| compound | space group | system | method | result | expt. |
|---|---|---|---|---|---|
| YNiTl | Pnma | - | r2SCAN | density ρ 9.48 g/cm^3; decomposition energy (negative if stable) 51 meV atom⁻¹; atomization energy per atom 3.97 eV per atom; D(E<sub>F</sub>) 0.58 per eV per atom | - |
| TaLiN<sub>2</sub> | #166 | - | r2SCAN+rVV10 | density ρ 8.70 g/cm^3; decomposition energy (negative if stable) 49 meV atom⁻¹; atomization energy per atom 6.16 eV per atom | - |
| MoAlErO<sub>6</sub> | #149 | - | PET-OMat, quasi-harmonic to first order, on a structure that the potential relaxed and DFT didn't | α<sub>L</sub> (directional avg., 300 K, ML potential) 5.7 ppm/°C; mean linear thermal expansion coefficient from 300 to 1000 K predicted by a machine-learning potential 7.0 ppm/°C; mean Grüneisen constant at 300 K using a machine-learned force field 0.98; (∂P/∂T)_V at 300 K from a machine-learned interatomic potential 2.55 MPa/K; axial thermal expansivity along a at T = 300 K using a machine-learned force field 5.9 ppm/°C; linear thermal expansion coefficient along the b axis at 300 K from a machine-learned potential 5.9 ppm/°C | - |
| Ga | Cmce | at 5 GPa | PBEsol | lowest zone-centre optic mode frequency (negative when imaginary) 78.48 cm-1; electron-phonon coupling strength λ 0.341; electron mean free path (EMFP) at 300 K 16.36 nm | Ga (α, Cmce) at ambient pressure: electron–phonon coupling constant 0.4 (by McMillan's formula, from measured Tc with mu* = 0.13) |
| CuLaSe<sub>2</sub> | #166 | - | PBEsol | V/N 32.6 Å^3/atom | CuLaSe2 (P21/c): volume 23.06 Å³/atom (diffraction) |
| Cd<sub>7</sub>Ni<sub>2</sub>Ba<sub>8</sub> | #139 | - | r2SCAN | density ρ 5.57 g/cm^3; decomposition energy (negative if stable) 87 meV atom⁻¹; atomization energy per atom 2.15 eV per atom; D(E<sub>F</sub>) 0.82 per eV per atom | - |
| hafnium titanate (HfTiO<sub>4</sub>) | #18 | (010) face, 10.1 Å thick film | PBE+U | E<sub>vac</sub> − E<sub>VBM</sub> 6.59 eV | - |
| Ag<sub>3</sub>CuMg<sub>2</sub>Gd<sub>2</sub> | #224 | - | PBE | density ρ 7.29 g/cm^3; decomposition energy (negative if stable) 28 meV atom⁻¹; atomization energy per atom 2.94 eV per atom; D(E<sub>F</sub>) 0.89 per eV per atom | - |
| FeRuP | Pnma | - | r2SCAN | maximum local magnetic moment 2.99 μ_B; μ_0M_s 0.90 T; abs(P(E<sub>F</sub>)) 39 %; ferromagnetic stabilization energy relative to the lowest competing magnetic order 60 meV per magnetic atom | - |
| orthorhombic platinum monosilicide (001) | #62 | 5.9 Å thick film | PBEsol | calculated band gap 0.00 eV | bulk PtSi (B31, Pnma): band gap 0 eV (a metal, no gap) |
| HfZrMo2N4 | Pmm2 | Pmm2 order with 62% unlike pairs | revPBE | calculated band gap 0.00 eV | - |
| Ba<sub>2</sub>PBr | #166 | - | r2SCAN+rVV10 | V/N 36.8 Å^3/atom | - |